We ran HSE03+SOC on BaIn6Sn2 [P4/mmm, no. 123] and found that its cell volume per atom is 29.9 A^3/atom.

When Ta8AlGaGe2 [P422, no. 89] is calculated with PBEsol, the cell volume per atom is 16.5 A^3/atom.

We ran r2SCAN on LaIrAuAl5 [Imm2] and found that its cell volume per atom is 18.9 A^3/atom.

In experiments on MoGe2 (Pnma), the volume is 15.65 Å³/atom (diffraction). We ran PBEsol on tetragonal MoGe2 and found that its cell volume per atom is 14.8 A^3/atom.

We ran r2SCAN on HfCo2ZnGe2 [P-3m1, no. 164] and found that its cell volume per atom is 14.0 A^3/atom.

We ran r2SCAN on Ti2FeCo3 [P-3m1] and found that its cell volume per atom is 12.7 A^3/atom.

When Sn2Ge2SSe3 [I4/mmm, no. 139] (at 4 GPa) is calculated with SCAN, the cell volume per atom is 22.6 A^3/atom.

When Y4Ru3In [P4/mmm, no. 123] is calculated with r2SCAN, the cell volume per atom is 21.2 A^3/atom.

As measured, unstrained InSb (F-43m) has a volume of 33.85 Å³/atom (diffraction). We ran PET-OMat-S (machine-learned potential) on InSb-I (-1.2% uniaxial strain along [001]) and found that its cell volume per atom is 36.4 A^3/atom.

We ran MACE-MPA-0 (a learned potential that was trained on PBE), at its own relaxed structure and not DFT's on tetragonal BaC2 and found that its cell volume per atom is 22.9 A^3/atom.

We ran PBEsol on Hf2MnSe4 [C2/m] and found that its cell volume per atom is 20.5 A^3/atom.

When CsAgBr2I [I4/mmm] is calculated with MACE-MPA-0 (machine-learned potential), the cell volume per atom is 37.2 A^3/atom.